Calculated properties

crystal & symmetry & case & observed & functional & remark & highest phonon wavenumber at q = 0 (without LO–TO splitting) [cm-1] \\
\hline
CdFe$_{2}$Y$_{3}$ & P4/mmm & constrained to the Y$_{3}$Fe$_{2}$Zn lattice & - & r²SCAN & doubtful: it relaxed to a cell whose proportions differ from the given one's by over 8%; without LO-TO splitting & 196 \\
Bi$_{2}$CuO$_{6}$ & C2 & - & - & MACE-MPA-0 (machine-learned potential) & without LO-TO splitting & 538 \\
GePb$_{2}$Sn & P3m1 & (0001) biaxial strain, ε = -0.8% & - & PBEsol & without LO-TO splitting & 177 \\
Ba2ScO3 & Immm & +1.5% uniaxial strain along [001] & - & HSE06 & without LO-TO splitting & 459 \\
Se$_{2}$Te & C2 & +1.6% uniaxial strain parallel to [010] & - & SevenNet-l3i5+D3(BJ) (machine-learned potential) & doubtful: it relaxed to a cell whose proportions differ from the given one's by over 8%; without LO-TO splitting & 187 \\
Br$_{3}$CsNi & P6$_{3}$/mmc & - & - & r2SCAN+U+rVV10 & without LO-TO splitting & 221 \\
H$_{2}$NNa & P$\bar{4}$2$_{1}$m & (001) biaxial strain, ε = -1% & unstrained H2NNa (Fddd): highest zone-centre phonon 3258 cm⁻¹ (powder, 295 K, Raman spectroscopy) & LDA & without LO-TO splitting & 3216 \\
Ba7Ti(BO3)6 & R-3 & - & - & r²SCAN & without LO-TO splitting & 1317 \\
Fe$_{6}$GeSn & P4/mmm & constrained to the Fe$_{6}$GaGe lattice & - & PBEsol & without LO-TO splitting & 311 \\
Se$_{2}$TaTe$_{2}$W & P3m1 & (0001) biaxial strain, ε = +0.5% & - & rVV10 & without LO-TO splitting & 253 \\
CdLa$_{5}$S$_{8}$ & I$\bar{4}$ & - & - & PET-OMat-S (machine-learned potential) & without LO-TO splitting & 272 \\
ZrSiO4 & I41/amd & +3% biaxial strain in the (110) plane & unstrained ZrSiO4 (zircon, tetragonal, I41/amd): highest zone-centre phonon 1008 cm⁻¹ (Raman spectroscopy) & r2SCAN+D3(BJ) & without LO-TO splitting & 975 \\
As$_{2}$Ba$_{2}$Mg$_{2}$O & P6$_{3}$/mmc & - & - & r2SCAN+rVV10 & without LO-TO splitting & 581 \\
AgBr$_{3}$Na$_{2}$ & Immm & constrained to the Na$_{2}$AgCl$_{3}$ lattice & - & r²SCAN & without LO-TO splitting & 228 \\
zinc-blende InSb & - & - & highest zone-centre phonon 179.6 cm⁻¹ (zincblende, 300 K, polarized micro-Raman) & r²SCAN & without LO-TO splitting & 174 \\
Se$_{6}$Sn$_{2}$Ti & C2/m & - & - & r2SCAN+rVV10 & without LO-TO splitting & 270 \\
inverse spinel CuGa$_{2}$O$_{4}$ & Imma & - & - & r²SCAN & without LO-TO splitting & 725 \\
CaBiO3 & R3 & - & - & r²SCAN & without LO-TO splitting & 591 \\
Sr2YSb3Te8 & C2/m & - & - & r2SCAN+rVV10 & without LO-TO splitting & 175 \\
L21 AlFe$_{2}$Ta & - & (110) biaxial strain, ε = +1.6% & - & r²SCAN & without LO-TO splitting & 350 \\
HfSe$_{2}$SnTe$_{2}$ & P$\bar{3}$m1 & -1.2% uniaxial strain parallel to [0001] & - & rev-vdW-DF2 & without LO-TO splitting & 232 \\
C$_{4}$HfSi$_{3}$ & Amm2 & constrained to the TiSi$_{3}$C$_{4}$ lattice & - & GFN1-xTB (tight binding) & without LO-TO splitting & 880 \\
CrB-type BTa & - & (001) biaxial strain, ε = -0.8% & - & HSEsol & without LO-TO splitting & 618 \\
CdSn$_{3}$Te$_{4}$ & P4/mmm & - & - & r²SCAN & without LO-TO splitting & 114 \\
ZrHfNbN3 & P3m1 & - & - & HSE03 & without LO-TO splitting & 552 \\
β-iron(II) molybdate & - & - & FeMoO4 (C2/m): highest zone-centre phonon 926 cm⁻¹ (nanostructure, Raman) & r2SCAN+U & has imaginary modes; without LO-TO splitting & 953 \\
B$_{2}$Cu$_{2}$O$_{6}$Sr & I4/mcm & - & - & r²SCAN & has imaginary modes; without LO-TO splitting & 1388 \\
SrCoO6I & P312 & - & - & LDA+U & without LO-TO splitting & 710 \\
Sn3S2Se4 & P3m1 & - & - & r2SCAN+rVV10 & without LO-TO splitting & 324 \\
C6H22Br4N2Sn & P-1 & at 2 GPa & - & rVV10 & without LO-TO splitting & 3118 \\
ZnTiN2 & P3m1 & - & - & r²SCAN & without LO-TO splitting & 712 \\
Cd$_{2}$HgS$_{2}$Se & Imm2 & - & - & PET-OMAD-S (machine-learned potential) & without LO-TO splitting & 277 \\